Simulation summary

Compound  Space group  Method  Isochoric molar heat capacity at 50 K [J/(mol K)]  Isochoric molar heat capacity at 100 K [J/(mol K)]  Isochoric molar heat capacity at 200 K [J/(mol K)]  Isochoric molar heat capacity at 298 K [J/(mol K)]  Isochoric molar heat capacity at 600 K [J/(mol K)]  Isochoric molar heat capacity at 1000 K [J/(mol K)]  observed
YAg2  I4/mmm  r²SCAN  37.8  60.9  70.8  72.9  74.4  74.7  -
Ta2Co  I4/mcm  r²SCAN  22.8  49.8  66.6  70.8  73.8  74.4  -
YCu3Co4O12  Im-3  r²SCAN+U  22  106  258  350  452  480  -
HfZrRh2Sb2  R3m  r²SCAN  40.2  97.8  133.2  142.2  147.6  148.8  -
BaGd2O4  Fd-3m  r²SCAN  35.7  77.7  129.5  150.5  168.0  172.2  -
lanthanum yttriate (LaYO3)  Ibca  r²SCAN  17.0  47.5  88.0  104.5  119.0  122.5  -
BiSbTe3  P21/m  r²SCAN+rVV10  79.0  109.5  120.5  123.0  124.0  124.5  -
kusachiite (bismuth cuprate) (Bi2CuO4)  -  r²SCAN  36.4  72.8  121.1  144.9  165.9  171.5  -
MgMn5Se6  C2/m  r²SCAN  113  221  276  288  296  299  -
yttrium hexaboride (YB6)  Pm-3m  r²SCAN  21.0  33.6  65.1  94.5  142.1  161.0  -
Al5C3N  P6_3/mmc  r²SCAN  7.2  36.9  101.7  145.8  198.0  214.2  -
MgZrRhAl  F-43m  r²SCAN  18.8  50.8  80.8  90.4  97.2  98.8  -
Hf2ZrPt4Sb4  I-42m  r²SCAN  99  198  251  264  272  274  -
Mg5Se4S  Immm  r²SCAN  58  150  216  233  245  248  -
cubic perovskite BaNbO3  Pm-3m  r²SCAN  17.5  44.5  83.0  101.5  118.0  122.0  -
TiCu2P  I4_1/amd  r²SCAN  15.6  49.2  80.4  90.0  97.2  98.8  -
Sm4Ge3S12  R3c  r²SCAN  124  256  384  428  462  469  -
Sr2InTaO6  P2_1/c  r²SCAN  41  101  170  203  235  244  -
Mg4MnTe4Se  I-4  r²SCAN+rVV10  92  161  218  234  245  248  -
neodymium orthovanadate (NdVO4)  I4_1/amd  r²SCAN  19.2  52.2  91.8  111.6  136.2  144.6  -
Cs2Pt3Se4  Fmmm  r²SCAN+rVV10  105.3  168.3  207.0  216.0  222.3  224.1  -
platinous sulfide (PtS)  P4_2/m  r²SCAN  11.4  23.4  37.6  43.4  48.2  49.2  PtS (P42/mmc): heat capacity 43.4 J/(mol K) (298.15 K, evaluated table of thermochemical data)
AgZnCr4Se8  F-43m  r²SCAN  99  221  307  329  344  347  -
CaPdAsO6  P312  r²SCAN  19.8  61.2  126.9  165.6  206.1  217.8  -
Y2GaSbO7  Imma  r²SCAN  26  82  165  209  254  266  -
nickelous oxide (NiO)  Fm-3m  r²SCAN+U  3.0  14.4  32.2  40.2  47.2  48.8  heat capacity 10.59 cal/(mol K) (298 K)
CsZn2(BO3)Cl2  R32  r²SCAN  64.8  109.8  152.1  173.7  204.3  216.0  -
anticotunnite dicesium selenide (Cs2Se)  -  r²SCAN+rVV10  55.2  68.7  73.2  74.1  74.7  74.7  Cs2Se (phase not stated): heat capacity 76 J/(mol K) (powder, 298.15 K, from fit to data measured from 310 K, differential scanning calorimetry)
wurtzite BeO  P63mc  r²SCAN  0.2  2.6  13.8  25.0  41.0  46.4  heat capacity 25.52 J/(mol K) (298 K)
eta-W4Ni2C  -  r²SCAN  39.2  94.5  135.8  151.9  167.3  172.2  -
Cr2MoSiO6  P1  r²SCAN+U  12  51  129  176  226  241  -
CaPbMnCl6  P-31c  r²SCAN+U+rVV10  87.3  157.5  202.5  214.2  221.4  223.2  -